DFT results

Q: What does DFT-r2SCAN give for TiS2 (I4/m)?
A: The electrons per atom (filled shells, Ti 3d) is 2.6, the electrons per atom (filled shells, S 3p) is 4.6 and the band centre from the valence band top (filled shells, S 3p) is -2.71 eV.

Task: estimate the r2SCAN shifted to the HSE06 gap result for F8HfLi2Pb (I-4, No. 82).
Answer: refractive index at long wavelengths 1.61, electronic permittivity 2.58, refractive index at 589 nm 1.62, birefringence at long wavelengths 0.012, birefringence at 589 nm 0.012 and Abbe number 57

Q: What does r2SCAN+rVV10 give for C6H8Cu2Mo3N6O10 (P-1)?
A: The energy above hull is 174 meV/atom, the cohesive energy is 5.02 eV/atom and the density is 3.17 g/cm³.

Task: estimate the DFT-r2SCAN result for Ca2N2O11Ti6 (Cm, No. 8).
Answer: elastic constant (C11) 150 GPa, elastic constant (C12) 108 GPa, elastic constant (C13) 72.0 GPa, elastic constant (C22) 312 GPa, elastic constant (C23) 95.1 GPa and elastic constant (C33) 276 GPa

Q: What does DFT-r2SCAN give for MgO5SiSn (C2/c, No. 15)?
A: The hole mass (at 13° from [101]) is 1.5 m_e, the hole mass (along b) is 3.6 m_e and the hole mass (at 7° from [10−1]) is 4.8 m_e.

Q: What does DFT-r2SCAN give for Al3As4Ga2P (Imm2, No. 44) (at a pressure of 1 GPa) (remark: without LO-TO splitting)?
A: The highest zone-center phonon frequency is 431 cm-1.

Q: What does DFT-r2SCAN give for the (001) Pt2Sn surface (I4/mmm, No. 139)?
A: The work function is 4.69 eV.

Task: estimate the DFT-r2SCAN result for Ga3O7V (R3m, No. 160).
Answer: highest phonon frequency 1042 cm-1, highest longitudinal phonon frequency at gamma 1042 cm-1, mean phonon frequency 398 cm-1, Debye temperature of the mean phonon frequency 763 K, widest phonon gap 117 cm-1 and zero point energy 74.0 meV/atom

Task: estimate the r2SCAN+SOC result for rock-salt indium arsenide (Fm-3m, No. 225) ((001) plane strained biaxially by +2%).
Answer: density of states within about 0.2 eV of the Fermi level 0.564 states/eV per atom, mean Fermi velocity 7.474 10⁵ m/s, energy relative to the unstrained cell 9.347 meV/atom and mean in-plane stress, positive in tension 3.016 GPa

Task: estimate the DFT-r2SCAN result for Cu4RhZn (C2/m, No. 12).
Answer: elastic constant (C44) 86.4 GPa, elastic constant (C55) 51.0 GPa, elastic constant (C66) 86.5 GPa, elastic constant (C15) 36.1 GPa, elastic constant (C25) -7.0 GPa and elastic constant (C35) -33.5 GPa

Task: estimate the r2SCAN+U result for alpha-manganese dioxide.
Answer: electron density of states mass 2.0 m_e, effective density of conduction states at 300 K 7.2e+19 per cm³, distance to the next conduction band of its spin 0.43 eV, hole mass 3.1 m_e, hole density of states mass 3.4 m_e and effective density of valence states at 300 K 1.6e+20 per cm³

Task: estimate the HSE06 with spin–orbit coupling result for electrons as charge carriers in GaN4PZn2 (I-4, No. 82).
Answer: highest power factor over relaxation time (300 K) 2.3 ×10¹⁰ W/(m K² s), highest power factor over relaxation time (600 K) 6.4 ×10¹⁰ W/(m K² s) and highest power factor over relaxation time (900 K) 12 ×10¹⁰ W/(m K² s)

Task: estimate the DFT-r2SCAN result for Au8In (I4/mmm) (-0.75% uniaxial strain along [110]).
Answer: volume 17.9 Å³/atom

Q: What does r2SCAN+D4 give for filled skutterudite LaRu4Sb12?
A: The bulk modulus is 107 GPa.
Experimentally, LaRu4Sb12 (Im-3) has a bulk modulus of 98 GPa.

Q: What does DFT-HSE06 give for FrTe2Y (P6_3/mmc, No. 194) (keeping the FrScTe2 lattice)?
A: The calculated smallest direct gap is 2.220 eV.

Q: What does DFT-r2SCAN give for OV8 (P4_2/mnm, No. 136)?
A: The net magnetic moment is 0.00 μB/atom.